{"formula": "LaHfIr2Zn", "sg": "I-4m2, #119", "xc": "r²SCAN", "energy above the convex hull [meV atom⁻¹]": 68, "cohesive energy of the solid [eV atom⁻¹]": 5.96, "density of states at the Fermi level [per eV per atom]": 0.49, "unrenormalized Sommerfeld coefficient γ0 [mJ/(mol K²)]": 5.80, "density ρ [g/cm³]": 12.53, "DFT+SOC formation energy [eV atom⁻¹]": -0.750}
{"formula": "LaIrPdGe2", "sg": "P4/nmm", "xc": "r²SCAN", "energy above the convex hull [meV atom⁻¹]": 0.0, "cohesive energy of the solid [eV atom⁻¹]": 5.47, "density of states at the Fermi level [per eV per atom]": 0.53, "unrenormalized Sommerfeld coefficient γ0 [mJ/(mol K²)]": 6.25, "density ρ [g/cm³]": 10.08, "DFT+SOC formation energy [eV atom⁻¹]": -0.886}
{"formula": "α-NbO2", "xc": "r²SCAN", "average atomic volume at 300 K [A^3/atom]": 11.82, "theoretical density at a temperature of 300 K [g/cm³]": 5.85, "static bulk modulus B0 [GPa]": 237, "bulk modulus K at T = 0 K [GPa]": 232, "bulk modulus K at T = 300 K [GPa]": 232, "isobaric heat capacity at 300 K [J/(mol K)]": 57.6, "lab value": "volume = 11.72 Å³/atom (diffraction), density = 5.9 g/cm³ (X-ray), bulk modulus = 236 GPa (distorted rutile (alpha), single crystal, ultrasonic measurements), heat capacity = 57.48 J/(mol K) (α, 298.15 K)"}
{"formula": "Pd6CuSb", "sg": "C2/m, #12", "xc": "r²SCAN", "energy above the convex hull [meV atom⁻¹]": 18, "cohesive energy of the solid [eV atom⁻¹]": 4.13, "density of states at the Fermi level [per eV per atom]": 0.41, "unrenormalized Sommerfeld coefficient γ0 [mJ/(mol K²)]": 7.68, "density ρ [g/cm³]": 11.28, "DFT+SOC formation energy [eV atom⁻¹]": -0.244}
{"formula": "TaMoPt2", "sg": "Pmm2, #25", "xc": "r²SCAN", "energy above the convex hull [meV atom⁻¹]": 79, "cohesive energy of the solid [eV atom⁻¹]": 6.77, "density of states at the Fermi level [per eV per atom]": 0.41, "unrenormalized Sommerfeld coefficient γ0 [mJ/(mol K²)]": 3.84, "density ρ [g/cm³]": 17.72, "DFT+SOC formation energy [eV atom⁻¹]": -0.531}
{"formula": "Zr6CuTe2", "sg": "P-62m, #189", "xc": "r²SCAN", "energy above the convex hull [meV atom⁻¹]": 0.0, "cohesive energy of the solid [eV atom⁻¹]": 5.32, "density of states at the Fermi level [per eV per atom]": 0.47, "unrenormalized Sommerfeld coefficient γ0 [mJ/(mol K²)]": 10.08, "density ρ [g/cm³]": 7.43, "DFT+SOC formation energy [eV atom⁻¹]": -0.583}
{"formula": "MgNiP", "sg": "P4/nmm, #129", "xc": "r²SCAN", "energy above the convex hull [meV atom⁻¹]": 35, "cohesive energy of the solid [eV atom⁻¹]": 3.89, "density of states at the Fermi level [per eV per atom]": 0.49, "unrenormalized Sommerfeld coefficient γ0 [mJ/(mol K²)]": 3.48, "density ρ [g/cm³]": 4.51}
{"formula": "Ho5Pt3", "sg": "P63/mcm, #193", "xc": "r²SCAN", "remark": "4f levels left out", "energy above the convex hull [meV atom⁻¹]": 34, "density of states at the Fermi level [per eV per atom]": 0.83, "unrenormalized Sommerfeld coefficient γ0 [mJ/(mol K²)]": 15.60, "density ρ [g/cm³]": 12.69, "DFT+SOC formation energy [eV atom⁻¹]": -1.116}